formula; symmetry; system; functional; result; experimental value
cubic MgS2; Pa-3; +2% (001) biaxial strain; G0W0+BSE; "binding energy of the first direct exciton 0.646 eV; n(589 nm) with excitonic effects 2.306"; -
trigonal Ga2ZnON2; P3m1; temperature: 300; Boltzmann equation in r2SCAN; "orientationally averaged κ_lat at 300 K from r2SCAN 44.3 W/mK; lattice contribution to the thermal conductivity along the least conducting axis at 300 K, calculated by solving the BTE with the r²SCAN functional 28.45 W/mK; max/min LTC anisotropy at 300 K (DFT-r2SCAN + BTE) 1.83; r2SCAN BTE mode-averaged phonon linewidth normalized by frequency at 300 K 0.67 %; wave-like tunneling fraction of the lattice thermal conductivity at 300 K from the Boltzmann transport equation with r2SCAN 0.65 %"; -
orthorhombic Ti2ZrO6; Pbcn; -; r²SCAN; "density 4.95 g/cm^3; cohesive energy 7.03 eV atom⁻¹"; density 4.77 g/cm³ (srilankite)
tetragonal Mo2TaTi(110) surface; P4mm; 4.4 Å thick film; r²SCAN; surface energy σ 2.64 J/m^2; -
triclinic C13H13ClN2O; P-1; -; r2SCAN+rVV10; average volume per atom 9.1 Å3/atom; -
Sr2Pd6PTe; Pmmn; -; r²SCAN; "EFG tensor eigenvalue Vzz for Sr 0.96 ×10²¹ V/m²; EFG asymmetry (Sr) 0.15; Sr quadrupolar coupling constant CQ (absolute value) 7.05 MHz; max. NQR freq. (Sr) 1.17 MHz; EFG tensor eigenvalue Vzz for P -1.99 ×10²¹ V/m²; EFG asymmetry (P) 0.45"; -
Hf2FePd9; P4/mmm; -; r²SCAN; ΔHf -0.65 eV atom⁻¹; -
tetragonal AlGa4Cu3La2; P-4m2; -; r²SCAN; average volume per atom 18.7 Å3/atom; -
Sc3NiAl3Ge2; P-62m; (10-10) surface, ending in Sc over Ge; r²SCAN; outward relaxation of surface Sc atoms relative to the slab center -0.13 Å; -
Nb3VSe6; P6322; -; r²SCAN; K0 81 GPa; -
orthorhombic Au4Ba3Ge4; Immm; -; r²SCAN; "Ba-5d N(EF) per eV per Ba atom 0.54; Au-5d N(EF) per eV per Au atom 0.13; Ge-4s N(EF) per eV per Ge atom 0.024; Ge-4p N(EF) per eV per Ge atom 0.68"; -
trigonal Ca2SeF2; P-3m1; -; SevenNet-l3i5 (machine-learned potential); wavenumber of the lowest-lying optical phonon at the Brillouin zone centre (negative if imaginary) 132.2 1/cm; -
tetragonal InPtRuZr; I-4m2; -; r²SCAN; "plasma frequency 4.78 eV; root-mean-square Fermi velocity 7.67 ×10⁵ m/s; ρ·λ 16.7 ×10⁻¹⁶ Ω m²; minimum plasma frequency 1.81 eV; ħω_p (max) 7.88 eV; resistivity scaling figure of merit ρλ for the best axis 6.27 ×10⁻¹⁶ Ω m²"; -
orthorhombic Al2GaNiRh2Ti3; Amm2; -; GGA-PBEsol; "GH 78.06 GPa; isotropic Young's modulus in the Voigt–Reuss–Hill (VRH) scheme 203.1 GPa; ν (Hill average) 0.301"; -
monoclinic Fe2Ca2As2N; C2/m; -; r²SCAN; "Néel temperature 373 K; mean-field critical temperature 1250 K; asymptotic Curie temperature -1320 K"; -
cubic Pb3Ca; Pm-3m; -; r²SCAN; "imaginary part of the interband dielectric function at 0.5 eV 150; imaginary part of the interband dielectric function at 0.75 eV 127; imaginary part of the interband dielectric function at 1 eV 104; imaginary part of the interband dielectric function at 1.25 eV 51; imaginary part of the interband dielectric function at 1.5 eV 37; imaginary part of the interband dielectric function at 2 eV 13"; -
orthorhombic Ni4NdSi; Cmmm; -; r²SCAN; "per-atom electron population of the occupied Nd(5d) states 2.5; Nd 5d-band center vs. EF (occupied states) -2.93 eV; per-atom electron population of the occupied Ni(3d) states 8.9; Ni 3d-band center vs. EF (occupied states) -2.00 eV; per-atom electron population of the occupied Si(3p) states 3.1; Si 3p-band center vs. EF (occupied states) -4.22 eV"; -
orthorhombic Sn2SrSe4; I222; -; HSE; "calculated minimum direct energy gap 1.83 eV; calculated band gap with SOC 1.39 eV; calculated smallest same-k valence-to-conduction gap with SOC 1.76 eV"; -
monoclinic Rh4Hf3As4; Pm; -; r²SCAN; "Hf-5d N(EF) per eV per Hf atom 0.74; Rh-4d N(EF) per eV per Rh atom 0.84; As-4s N(EF) per eV per As atom 0.026; As-4p N(EF) per eV per As atom 0.35"; -
orthorhombic Ca5Ge2Te2; Cmce; -; r2SCAN+rVV10; "pressure coefficient of the band gap dE_g/dP 31.8 meV/GPa; calculated band gap volume deformation potential -1.45 eV; calculated volume deformation potential of the minimum direct band gap -0.98 eV; inverse volume compressibility 45.6 GPa"; -
tetragonal Mo5Ta3; P4mm; -; GGA-PBEsol; "wavenumber of the lowest-lying optical phonon at the Brillouin zone centre (negative if imaginary) 59.95 1/cm; ρph(300 K) in the ab plane 5.190 uOhm cm; phonon-limited resistivity along the c axis at 300 K 8.847 uOhm cm; dimensionless electron–phonon coupling λel-ph 0.237; electron MFP at 300 K 16.95 nm"; -
rhombohedral GaZn6CuBa2; R-3m; -; r²SCAN; density of states at the Fermi energy 0.46 per eV per atom; -
vimsite (CaB2O6H4); -; -; r²SCAN; "Froehlich coupling parameter of the electron polaron 2.93; stabilisation energy of the electron polaron 204 meV; polaron-renormalized electron effective mass 1.0 m0; ⟨ħω_LO⟩ 67 meV"; -
Mg4Rh2AgAu; R-3m; -; r²SCAN; "mean atoms-in-molecules (AIM) basin volume for Mg 5.4 Å^3; mean atoms-in-molecules (AIM) basin volume for Rh 26.6 Å^3; mean atoms-in-molecules (AIM) basin volume for Ag 24.5 Å^3; mean atoms-in-molecules (AIM) basin volume for Au 28.0 Å^3"; -
monoclinic Ga3In3N5As; Cm; sulfur substitutional on nitrogen (SN) (site 4 of 5), 1 in every 15 substituted; GGA-PBEsol; density of states within about 0.4 eV of the Fermi energy 0.126 states/eV per atom; -
trigonal Al6Cu3Rh; P3m1; -; r²SCAN; "CIELAB lightness 77; CIE a* 0.00; CIELAB yellow-blue coordinate b* -3; C*ab 3"; -
cubic CdNaFr2F6; Fm-3m; -; r²SCAN; "local magnetic moment on Cd 0.19 μ_B; local magnetic moment on F 0.14 μ_B"; -
orthorhombic GaLiSiO4; Imma; -; r²SCAN; average volume per atom 9.1 Å3/atom; GaLiSiO4 (R3): volume 11.64 Å³/atom (diffraction)
monoclinic SnLi2MgSSe3; Cm; -; BEEF-vdW; ΔHf -1.02 eV atom⁻¹; -
ScPdAuSn; F-43m; -; HSE; ΔHf -0.83 eV atom⁻¹; -
Cs3RbOs2O8; P-3m1; -; r²SCAN; "average net Bader charge per Cs atom 0.89 e; average net Bader charge per Rb atom 0.88 e; average net Bader charge per Os atom 2.30 e; average net Bader charge per O atom -1.02 e"; -
monoclinic ordered Sc0.5Al0.25Ga0.25N; Pm; 3:3 superlattice; TASK; electron band mass 0.39 m0; -